DFT results

| Crystal | Symmetry | System | Functional | Remark | Result | experiment |
|---|---|---|---|---|---|---|
| MoSTe on WS2 | - | - | r2SCAN+rVV10 with HSE06 band edges | this method failed a lab check: barrier for holes | band offset VBM(WS2) − VBM(MoSTe) -1.039 eV | - |
| SnPb7Cs8O12 | P1 | - | hybrid DFT (HSE06) | - | calculated energy gap 2.84 eV | - |
| ZrTl2Cl5F | I4mm | - | r2SCAN+rVV10 | - | energy separation between the two highest valence bands 0.15 eV | - |
| Ti4InSnC2 | P-6m2 | - | DFT (r2SCAN) | - | second-order elastic constant C11 294 GPa; second-order elastic constant C12 79.2 GPa; second-order elastic constant C13 64.5 GPa; second-order elastic constant C33 272 GPa; second-order elastic constant C44 97.9 GPa | - |
| La3CdO | Pm-3m | - | DFT (r2SCAN) | - | magnetization M 0.00 μB/atom | - |
| Ni5VP6O24 | R3 | - | r2SCAN+U | - | E_above_hull 120 meV per atom; density ρ 3.60 g/cm^3 | - |
| AuRh2Y5 | I4/mcm | - | DFT (r2SCAN) | - | logarithmic volume derivative of the magnetic moment 1.48; modulus of hydrostatic compression 72.6 GPa | - |
| NiCa2Te4O10Cl2 | P-1 | - | r2SCAN+U | - | Te–O nearest-neighbor distance 1.84 Å; Ni–O nearest-neighbor distance 2.01 Å; Ca–O nearest-neighbor distance 2.28 Å; Ni–Cl nearest-neighbor distance 2.48 Å | - |
| Rb2AcF6 | Immm | - | DFT (r2SCAN) | - | F 2p PDOS per atom integrated over occupied states 5.6; occupied F 2p band centre relative to E_F -0.98 eV | - |
| thallic fluoride | Im-3 | - | DFT (r2SCAN) | - | volume per atom 17.5 Å3/atom | TlF3 (Pnma): volume = 12.25 Å³/atom (diffraction) |
| P63/mmc V2GaC(0001) on F-43m GaAs(111)B | - | - | r2SCAN+rVV10 | this method failed a lab check: work of separation | work of separation per unit area 3.46 J m-2 | - |
| delafossite NbCuN2 | - | - | r2SCAN shifted to the HSE06 gap | - | calculated energy difference ΔE (absorption onset minus band gap) 0.30 eV; photon energy hν at the 10 per micron onset of direct absorption 1.58 eV; α at 589 nm (direct transitions only) 32 per μm; ideal PCE at 0.5 μm absorber thickness (direct transitions only) 24.0 % | - |
| Rb3KZn2Pb2 | Pm | -1.5% biaxial strain in the (001) plane | hybrid DFT (HSE06) | - | calculated minimum direct energy gap 0.752 eV | - |
| Bi2TaTi4 | I4/mcm | - | DFT (r2SCAN) | - | magnetization M 0.08 μB/atom | - |
| EuGe2-type strontium digermanide | - | - | HSE06+D3 | - | calculated energy gap 0.00 eV | - |
| CuHfGe | I4/mmm | - | r2SCAN + spin-orbit coupling | The undoped crystal's own electrons and holes change the coefficient by 10 μV/K or more up to 10²¹ per cm³ at 300 K, up to 10²¹ at 600 K and up to 10²¹ at 900 K, and the second set's often at heavier doping and lower temperature too. Those values hang on the overlap, and on giving electrons and holes the same relaxation time. HSE06 gives these bands no gap | Seebeck coefficient α at 300 K without doping 0 μV K⁻¹; Seebeck coefficient α at 600 K without doping 0 μV K⁻¹; Seebeck coefficient α at 900 K without doping 1 μV K⁻¹ | - |
| Ti3NbC2N2 | I4/mmm | on the lattice of HfTi3C2N2 | DFT (r2SCAN) | - | mean density of states in a window of roughly ±0.2 eV centred on E_F 0.353 states/eV per atom | - |
| In3TiHf2 | Cmmm | - | DFT (r2SCAN) | - | antiferromagnetic ordering temperature 243 K; magnetic ordering temperature in the mean-field approximation 307 K; Θ_CW -103 K | - |
| TiAg3Y3Se8 | R-3m | - | r2SCAN+rVV10 | - | B_0 59 GPa | - |
| C18H14N2O2 | P-1 | - | r2SCAN+rVV10 | - | energy separation between the two highest valence bands 0.04 eV | - |
| La3Pd4Si2 | C2/m | - | DFT (r2SCAN) | metallic, and in good metals electrons carry most of the heat | bulk modulus divided by modulus of rigidity 3.68; P-wave velocity V_P 3.89 km/s; S-wave velocity V_S 1.74 km/s; mean sound velocity v_m 1.96 km/s; Θ_D 208 K; theoretical minimum κ_L 0.52 W/m-K | - |
| lithium metaborate | I-42d | - | DFT (r2SCAN) | - | powder SHG coefficient 0.54 pm/V; maximum SHG coefficient d for parallel pump and harmonic polarizations 0.74 pm/V; Miller's rule coefficient Δ 0.091 pm/V | - |
| (VO)2P2O7 | Pbcn | neutral O vacancy, site 8d at 0.18 0.03 0.25, O-rich | r2SCAN+U | - | change in net magnetisation 2 μB | - |
| MoSrLiF6 | P312 | - | r2SCAN+U | - | ab-plane hole mass 37 mₑ; effective mass of holes in the c direction 40 mₑ | - |